DFT results

compound & symmetry & system & method & remark & result & expt. \\
\hline
BeAl$_2$Se$_4$ & I-4, no. 82 & - & r²SCAN+rVV10 & - & volume 22 Å³ per atom & - \\
orthorhombic SiS2 & Ibam & - & HSE06+D3 & - & theoretical least direct gap 4.24 eV; density 2.20 g/cm³; energy above competing phases 9 meV/atom & density = 2020 kg/m³ (298 K) \\
Sc4Se4S & C2/m & - & r²SCAN, for the best-conducting or the mean polarisation & above a zero of ε1 at 1.51 eV that is too damped to count & energy of the lowest plasmon for the best-conducting or the mean polarisation 10.56 eV & - \\
In$_4$NAs$_2$Sb & Pmm2, no. 25 & - & r²SCAN & - & density of states within about 0.4 eV of the Fermi level 0.123 states/eV per atom & - \\
cubic ReO$_3$ & Pm-3m, no. 221 & - & PBEsol & - & mean Fermi velocity 8.729 10⁵ m/s; Drude plasma energy (mean over directions) 5.805 eV; resistivity times mean free path, ρλ (mean over directions) 13.04 10⁻¹⁶ Ω m² & plasma energy = 5.5 eV \\
Hf$_2$Ni & I4/mcm, no. 140 & - & PBEsol & - & lattice constant a 6.349 Å; lattice constant c 5.139 Å; density 13.33 g/cm³; mean distance to the nearest neighbour 2.657 Å & a = 6.405, c = 5.252 Å (diffraction) \\
stishovite (SiO2) & P42/mnm & at 5 GPa & non-SCC DFTB (tight binding) & - & volume 7 Å³ per atom & SiO2 (P42/mnm) at ambient pressure: volume = 7.77 Å³/atom (diffraction) \\
Zr$_2$Al$_4$C$_5$ & R-3m, no. 166 & - & r²SCAN+rVV10, for the best-conducting or the mean polarisation & - & energy of the lowest plasmon for the best-conducting or the mean polarisation 19.94 eV & - \\